{"formula": "half-Heusler SnPtHf", "xc": "DFT-r2SCAN", "high-frequency dielectric constant": 14.7, "lattice contribution to the permittivity ε_latt": 3.99, "optical refractive index": 3.83, "n_max − n_min": 0.000, "optical reflectivity at photon energies below Eg": 0.344, "electronic polarisability [Å³ per formula unit]": 12.5}
{"formula": "monoclinic ZrO2", "sg": "P21/c", "case": "Sc on Zr's site next to a vacancy of O", "xc": "DFT-HSE06", "remark": "the host may rearrange around Sc_Zr(+1)", "complex binding energy (positive means attraction) for Fermi level at the host's own trapped hole's level [eV]": 0.37}
{"formula": "C6H5I2N", "sg": "P212121", "case": "+1% biaxial strain in the (010) plane", "xc": "CHGNet 0.3.0+D3(BJ) (machine-learned potential)", "remark": "doubtful: it relaxed to a cell whose proportions differ from the given one's by over 8%", "atomic volume [Å³/atom]": 14.3, "lab value": "unstrained C6H5I2N (P212121): volume 14.58 Å³/atom (200 K, diffraction)"}
{"formula": "InAgHfMg", "sg": "P4mm", "xc": "DFT-r2SCAN", "heat of formation [eV per atom]": -0.14}
{"formula": "Zn2PN3", "sg": "Cmce", "xc": "PBEsol+D3(BJ)", "remark": "doubtful: it includes the strain energy of another functional's geometry", "heat of formation [eV per atom]": -0.26}
{"formula": "GaAl3P4", "sg": "P-43m", "case": "Cu on Ga's site", "xc": "the study of a defect (r²SCAN, along one configuration coordinate)", "defect luminescence FWHM at 300 K [eV]": 0.24, "Huang-Rhys factor of the defect": 4.8}
{"formula": "Co2CaGe2", "sg": "I4/mmm", "case": "dilute B_Ge", "xc": "DFT-r2SCAN", "remark": "with a chemical potential of -0.48 eV for the replaced atom", "ΔH_sol (elemental solute reference) [eV]": 0.18}
{"formula": "CrAlS3", "sg": "Pnma", "case": "at 600 K", "xc": "DFT-r2SCAN", "κL along a [W/m-K]": 5.2, "LTC along the b-axis [W/m-K]": 20, "LTC along the c-axis [W/m-K]": 5.5}
{"formula": "Sc2Sr3TeO9", "sg": "P-3m1", "case": "hole transport", "xc": "r²SCAN+SOC", "Seebeck coefficient (1e+18 cm⁻³ doping, 300 K) [μV K⁻¹]": 599, "Seebeck coefficient (1e+19 cm⁻³ doping, 300 K) [μV K⁻¹]": 403, "Seebeck coefficient (1e+20 cm⁻³ doping, 300 K) [μV K⁻¹]": 228, "Seebeck coefficient (1e+21 cm⁻³ doping, 300 K) [μV K⁻¹]": 123}
{"formula": "MgSn2O5", "sg": "Cmc21", "case": "wavelength: 266, thickness: 1000, diameter: 30, bias: 2, gap: HSE06, bands: semilocal, shift: 0.6", "xc": "a photodiode's simulation (drift-diffusion from r²SCAN and HSE06, with an input set by hand)", "remark": "with an input set by hand", "photodetector bandwidth [GHz]": 4.73, "QE (λ = 266 nm) [%]": 31, "bandwidth-efficiency product [GHz]": 1.48, "saturation photocurrent density [A/cm²]": 1410.3}
{"formula": "Sc7CBr12", "sg": "R3", "case": "(4-3-11) surface, ending in Br (out of ScBr) over Br, ScBr (out of Sc2Br), Br (out of ScBr), Sc (out of Sc2Br), Br, Br, ScBr, C, Br, Sc (out of ScBr) and Br and, on the other side, ending in Br (out of ScBr) over Br, ScBr (out of Sc2Br), Br, Sc (out of ScBr), Sc (out of Sc2Br), Br, Br, ScBr, C, Br, Sc (out of ScBr) and Br", "xc": "r²SCAN+rVV10", "average surface energy [J/m^2]": 0.40, "mean direction-averaged surface stress (tensile positive) [N/m]": -0.1}
{"formula": "Ni4VTi5", "sg": "P4/m", "xc": "DFT-r2SCAN", "calculated energy band gap [eV]": 0.00}
{"formula": "glassy 95.8ZrO2–4.2La2O3 (mol%)", "xc": "r²SCAN+rVV10", "remark": "a learned potential made the glass", "mass density (ρ) [g/cc]": 5.525, "elastic modulus [GPa]": 133, "average number of nearest neighbors per cation": 6.57, "average bond length [Å]": 2.166, "formation energy per atom (E_form) [eV per atom]": -3.67}
{"formula": "LaMg(110) (Pm-3m) grown on ScAuSn(110) (F-43m)", "xc": "r²SCAN+rVV10", "shortest interatomic distance across the interface [Å]": 2.71, "interfacial dipole [eV]": -0.86}
{"formula": "ZnCuTi4", "sg": "P4/mmm", "xc": "DFT-r2SCAN", "shear modulus μ [GPa]": 59.1, "Young's modulus E [GPa]": 154, "Poisson ratio (ν)": 0.30, "calculated density [g/cc]": 5.67, "bulk modulus −V(∂P/∂V) [GPa]": 128, "universal elastic anisotropy index": 2.9}
{"formula": "BaZnVF7", "sg": "P21/c", "xc": "r²SCAN+U", "average Bader volume of Ba [Å³]": 23.4, "average Bader volume of Zn [Å³]": 8.6, "average Bader volume of V [Å³]": 7.7, "average Bader volume of F [Å³]": 13.2}